DFT results

With PBEsol, we obtain for CdO in No. 160 (remark: without LO-TO splitting) a highest-frequency Γ mode without LO–TO splitting of 447 cm⁻¹. In experiments on CdO (rocksalt, Fm-3m), the highest zone-centre phonon is 262 cm⁻¹ (infrared measurements).
Calculations on MgTa$_2$O$_6$ in No. 44 with MACE-MPA-0 (machine-learned potential) (remark: without LO-TO splitting) yield a highest-frequency Γ mode without LO–TO splitting of 905 cm⁻¹.
Calculations on cubic perovskite BaNbO3 in Pm-3m with PBEsol (remark: without LO-TO splitting) yield a highest-frequency Γ mode without LO–TO splitting of 540 cm⁻¹.
Calculations on Hg$_2$AsI$_2$ in No. 2 (at 4 GPa) with r2SCAN+D3(BJ) (remark: without LO-TO splitting) yield a highest-frequency Γ mode without LO–TO splitting of 259 cm⁻¹.
Calculations on Ba$_2$SrO$_3$ in No. 63 with r2SCAN (remark: without LO-TO splitting) yield a highest-frequency Γ mode without LO–TO splitting of 450 cm⁻¹.
With HSE06, we obtain for BaNiCu$_2$ in No. 166 (remark: without LO-TO splitting) a highest-frequency Γ mode without LO–TO splitting of 212 cm⁻¹.
With MACE-MPA-0+D3(BJ) (machine-learned potential), we obtain for PtZr3S6Se2 in R-3m (remark: without LO-TO splitting) a highest-frequency Γ mode without LO–TO splitting of 297 cm⁻¹.
Calculations on ScLi$_2$Sb in No. 123 with PET-OMAD-S (machine-learned potential) (remark: without LO-TO splitting) yield a highest-frequency Γ mode without LO–TO splitting of 352 cm⁻¹.
Calculations on Lu$_2$AlGaW$_2$O$_{12}$ in No. 147 with r2SCAN (remark: without LO-TO splitting) yield a highest-frequency Γ mode without LO–TO splitting of 932 cm⁻¹.
Calculations on TiWCo$_5$Pt in No. 25 with PET-OMat-S (machine-learned potential) (remark: without LO-TO splitting) yield a highest-frequency Γ mode without LO–TO splitting of 261 cm⁻¹.
Calculations on NbCo$_6$Ti$_5$ in No. 65 with SevenNet-l3i5 (machine-learned potential) (remark: without LO-TO splitting) yield a highest-frequency Γ mode without LO–TO splitting of 197 cm⁻¹.
Calculations on cubic Ba$_2$CaWO$_6$ with HSEsol (remark: without LO-TO splitting) yield a highest-frequency Γ mode without LO–TO splitting of 877 cm⁻¹. When it is measured, the highest zone-centre phonon is 838 cm⁻¹ (powder, Raman).
With AM05, we obtain for W$_2$Pt in No. 140 (remark: without LO-TO splitting) a highest-frequency Γ mode without LO–TO splitting of 283 cm⁻¹.
With r2SCAN, we obtain for InAl$_3$As$_4$ in No. 215 (-1.6% uniaxial strain along [001]) (remark: without LO-TO splitting) a highest-frequency Γ mode without LO–TO splitting of 372 cm⁻¹.
With HSEsol+SOC, we obtain for Cd$_4$S$_3$Te in No. 8 (remark: without LO-TO splitting) a highest-frequency Γ mode without LO–TO splitting of 289 cm⁻¹.
Calculations on ScInSnF6 in P3 with rVV10 (remark: without LO-TO splitting) yield a highest-frequency Γ mode without LO–TO splitting of 477 cm⁻¹.
Calculations on La$_3$Se$_2$SF$_3$ in No. 155 (on the lattice of Y3Se2SF3) with PBEsol (remark: without LO-TO splitting) yield a highest-frequency Γ mode without LO–TO splitting of 456 cm⁻¹.
Calculations on Sr$_2$ZnSbAs in No. 36 with PBEsol (remark: without LO-TO splitting) yield a highest-frequency Γ mode without LO–TO splitting of 221 cm⁻¹.
Calculations on Bi$_2$Sn$_2$Te$_5$ in No. 164 with r2SCAN+rVV10 (remark: without LO-TO splitting) yield a highest-frequency Γ mode without LO–TO splitting of 142 cm⁻¹.
With SevenNet-0 (machine-learned potential), we obtain for PtGaSi in No. 129 (remark: doubtful: it relaxed to a cell whose proportions differ from the given one's by over 8%; without LO-TO splitting) a highest-frequency Γ mode without LO–TO splitting of 311 cm⁻¹.
Calculations on FeNF$_2$ in No. 12 with r2SCAN+U+rVV10 (remark: without LO-TO splitting) yield a highest-frequency Γ mode without LO–TO splitting of 2406 cm⁻¹.
With r2SCAN+rVV10, we obtain for monoclinic K$_2$SnCl$_6$ (remark: without LO-TO splitting) a highest-frequency Γ mode without LO–TO splitting of 316 cm⁻¹. Measurements on K2SnCl6 (Fm-3m) find a highest zone-centre phonon of 322 cm⁻¹ (powder, Raman spectroscopy).
With r2SCAN, we obtain for Pb$_3$SSe$_2$ in No. 15 (remark: without LO-TO splitting) a highest-frequency Γ mode without LO–TO splitting of 183 cm⁻¹.
With r2SCAN+D3(BJ), we obtain for HSbS$_2$ in No. 12 (+0.8% biaxial strain in the (010) plane) (remark: without LO-TO splitting) a highest-frequency Γ mode without LO–TO splitting of 2607 cm⁻¹.